DFT results

formula & symmetry & system & theory & remark & result & experiment \\
\hline
PuCdTlCl6 & P-31c & - & r²SCAN+rVV10 & - & energy separation to the next valence band of the same spin 0.00 eV; splitting between the highest spin-up and highest spin-down valence states 1.53 eV & - \\
MnCa4N4 & P-1 & - & DFT (r2SCAN) & - & incompressibility 95 GPa & - \\
PtCo4 & Immm & on the lattice of Co4Ni & DFT (r2SCAN) & - & lowest zone-centre optic mode frequency (negative when imaginary) 88.05 1/cm & - \\
HfGeO4 & Pmmm & - & DFT-PBEsol & - & Voigt–Reuss–Hill shear modulus 106.2 GPa; Young's modulus (Voigt–Reuss–Hill average) 274.4 GPa; Poisson's ratio νH in the Hill approximation 0.291; polycrystalline longitudinal sound velocity 6.760 km/s; polycrystalline transverse sound velocity 3.668 km/s & - \\
ordered inverse spinel Ga2MgO4 & P4122 & point defect Si(Ga), site 4b at 0.5 0.24 0, in the growth that favours it most & r²SCAN with HSE06 band edges & further charges may be stable & defect formation enthalpy with the Fermi energy at midgap -0.42 eV & - \\
AuPd2Ba2 & Immm & - & DFT (r2SCAN) & - & Ba 5d PDOS at EF (states/eV/Ba atom) 0.55; Pd 4d PDOS at EF (states/eV/Pd atom) 0.14; Au 5d PDOS at EF (states/eV/Au atom) 0.055 & - \\
R-3 CaSnO3(01-12) on I4/mmm Cs2HgO2(101) & - & - & r²SCAN+rVV10 & - & work per unit area to separate the interface into two free surfaces 0.598 J/m^2; smallest cross-interface atomic separation 2.27 Å; interface dipole 2.39 eV & - \\
ferroelectric LiNbO3 & R3c & - & optPBE-vdW & - & cell volume per atom 11 Å3/atom & volume = 10.61 Å³/atom (293 K, diffraction) \\